Computed values

According to DFT-HSE06, NaSe [Amm2] has a theoretical least direct gap of 1.69 eV.
At the DFT-r2SCAN level, KInI4 [I41/amd] shows a magnetic moment of 0.0 μB per atom.
At the DFT-PBEsol level, MgGeN$_{2}$ [R$\bar{3}$m] (+1.6% uniaxial strain along [0001]) shows a lattice constant a of 2.961 Å, a lattice constant c of 15.16 Å, a density of 5.406 g/cm³, a mean distance to the nearest neighbour of 2.087 Å, a shortest distance from N to its first shell of neighbours of 2.044 Å and a longest distance from N to its first shell of neighbours of 2.214 Å. When unstrained MgGeN2 (Pna21) is measured, the density is 4.41 g/cm³ (X-ray density, X-ray powder diffraction).
At the PET-MAD-S 1.6 (machine-learned potential) level, A15 V$_{3}$Sn shows a volume of 15 Å³ per atom. When it is measured, the volume is 15.23 Å³/atom (diffraction).
At the DFT-PBEsol level, AuAg$_{2}$Pd [P$\bar{6}$m2] (on the lattice of AuAg2In) shows a mean distance to the nearest neighbour of 2.869 Å and a mean distance from the Pd site to its 12 nearest neighbours of 2.931 Å.
At the DFT-PBEsol level, a (11$\bar{2}$0)-oriented surface of HfZrNbN$_{3}$ [P3m1] (7.9 Å film) shows a theoretical band gap of 0.0 eV.
According to evGW0 from r2SCAN, B$_{3}$O$_{4}$F [P2$_{1}$] has a least direct gap by evGW0 of 12.80 eV.
According to DFT (LDA), TiVRu2 [Fm-3m] has an energy of mixing from VRu and TiRu in the Pm-3m structure of 14.54 meV/atom.